## CuAgSn (P4/nmm)
DFT-LDA results
E_f: 0.12 eV atom⁻¹

## K3Cu2PdBr9 (P-3m1)
r²SCAN+U+rVV10 results
E_f: -1.04 eV atom⁻¹

## CePm₂PN₅ (I4/mcm)
r2SCAN meta-GGA results
E_f: -1.47 eV atom⁻¹

## Ca₃Sn₂O₇ (Cmc2₁)
r²SCAN+rVV10 results
E_f: -2.68 eV atom⁻¹

## V2MnGe (Ama2)
r2SCAN meta-GGA results
E_f: -0.32 eV atom⁻¹

## Mg₂HfTaN₄ (P2/m)
SevenNet-0 (machine-learned potential) results
E_f: -1.29 eV atom⁻¹

## Tl₃NdPm₂Te₆ (C2/m)
r²SCAN+rVV10 results
E_f: -1.25 eV atom⁻¹

## YAgPo₂ (P4̄2₁m)
r²SCAN+rVV10 results
E_f: -0.81 eV atom⁻¹

## Ag₃Au₁₂Al (P4/mmm)
r2SCAN meta-GGA results
E_f: -0.09 eV atom⁻¹

## ferrous molybdate (FeMoO₄) (P1̄)
r²SCAN+U+rVV10 results
E_f: -1.82 eV atom⁻¹
observed: FeMoO4 (phase not stated): formation enthalpy = -257.1 kcal/mol

## Ca₂VN₃ (C2/c)
PET-OMat-S+D3(BJ) (machine-learned potential) results
E_f: -1.17 eV atom⁻¹

## C16H12N2OS (P-1)
r²SCAN+rVV10 results
E_f: -0.01 eV atom⁻¹

## MgAg₅Zn₂Ga (Cmc2₁)
r2SCAN meta-GGA results
E_f: -0.02 eV atom⁻¹

## Y₄Pd₃Al (Pmm2)
r2SCAN meta-GGA results
E_f: -0.80 eV atom⁻¹

## BaMg₂RuGa (P4/mmm)
r2SCAN meta-GGA results
E_f: -0.23 eV atom⁻¹

## C14 zirconium dialuminide
rVV10 results
E_f: -0.54 eV atom⁻¹
observed: formation enthalpy = -168.9 kJ/mol (C14 Laves, MgZn2 type (hP12), 298 K, solution calorimetry in liquid Al)

## ordered CoZnSn₀.₅Si₀.₅ (Amm2)
MACE-MPA-0 (machine-learned potential) results
E_f: -0.10 eV atom⁻¹

## Co₄Rh (I4/m)
r2SCAN meta-GGA results
E_f: 0.01 eV atom⁻¹

## Ag₂HgSnS₂TeSe (Cm)
optPBE-vdW results
E_f: -0.21 eV atom⁻¹

## AgCs₂AlF₆ (Fm3̄m)
WC results
remark: doubtful: it includes the strain energy of another functional's geometry
E_f: -2.91 eV atom⁻¹

## CsMnGa₂(PO₄)₃·2H₂O (C2/c)
r²SCAN+U results
E_f: -2.15 eV atom⁻¹

## Ba₇Ag(BO₃)₆ (P1̄)
r2SCAN meta-GGA results
E_f: -2.72 eV atom⁻¹

## Ti₃Ge (P6₃/mmc)
DFT (PBEsol) results
E_f: -0.46 eV atom⁻¹

## Sr₂AlPaO₆ (P2₁/c)
r2SCAN meta-GGA results
E_f: -3.48 eV atom⁻¹